Simulation summary

Formula; Space group; Case; Theory; Remark; Result; experimental value
B2 TiCo; Pm-3m; -; r2SCAN meta-GGA; -; "average Ti Bader charge 1.32 e; average Co Bader charge -1.32 e"; -
H-phase Ti₂AlN(10-10)/cubic LuNiSb(110); -; -; r2SCAN+rVV10; this method failed a lab check: work of separation; work of separation per unit area 1.63 J m-2; -
niobium disilicide/InAlAs₂(001) stack; -; -; r2SCAN with HSE06 band edges; "this method failed a lab check: a barrier's change between two contacts on one III–V crystal; this method failed a lab check: a barrier's change between two nitrides or other such compounds on Si or Ge"; "n-type SBH 0.535 eV; p-type SBH 0.825 eV"; -
orthorhombic Cu₂SiO₃; Cmc2₁; -; HSE06 hybrid DFT; -; volume per atom 12.7 Å^3/atom; -
ZrCu4Si2; P42/mnm; -; r2SCAN meta-GGA; -; formation energy per atom -0.39 eV per atom; -
CaAuBi2; I4/mmm; (100) surface, 7.0 Å film; DFT (PBEsol); -; work function 3.84 eV; -
Li2CaNpSe4; P2/m; -; r2SCAN meta-GGA; -; "hole effective mass along b 0.70 m_e; mh* along [101] 4.7 m_e"; -
Heusler Pd₂MnAl; -; -; r2SCAN meta-GGA; -; "d ln M/d ln V 0.28; bulk modulus 154 GPa"; -
orthorhombic NiAsSe; Pmn2₁; -; HISS; -; volume per atom 16.7 Å^3/atom; NiAsSe (P213): volume 16.66 Å³/atom (diffraction)
monoclinic Ag₈NiSn₃Te₄S₈; Cm; -; r2SCAN+rVV10; -; formation energy per atom -0.18 eV per atom; -
zinc-blende GaP; -; -; HSE06+D3; -; volume per atom 19.7 Å^3/atom; volume 20.24 Å³/atom (diffraction)
tetragonal Pd₂Pt; I4/mmm; -; r2SCAN meta-GGA; -; "TC 271 K; magnetic transition temperature from mean-field theory (MFT) 332 K; Curie-Weiss temperature θCW 332 K; magnon bandwidth 695 meV"; -
CsNaPdH2; I4mm; -; r2SCAN meta-GGA; -; electron effective mass m* 0.40 m_e; -
triclinic C₅H₁₆N₂O₁₁S₂U; P-1; -; r2SCAN+rVV10; -; "second-order elastic constant C44 21.8 GPa; second-order elastic constant C55 18.1 GPa; second-order elastic constant C66 11.0 GPa; second-order elastic constant C14 4.8 GPa; second-order elastic constant C15 0.7 GPa; second-order elastic constant C16 1.3 GPa"; -
orthorhombic V₃Zn; Cmmm; -; HSE12s; -; "transverse sound velocity vt of the polycrystalline aggregate 2.882 km/s; Debye temperature from elastic constants 407.8 K"; -
LaC8; P6/mmm; -; MS2; -; mean density of states in a window of roughly ±0.4 eV centred on EF 0.197 states/eV per atom; -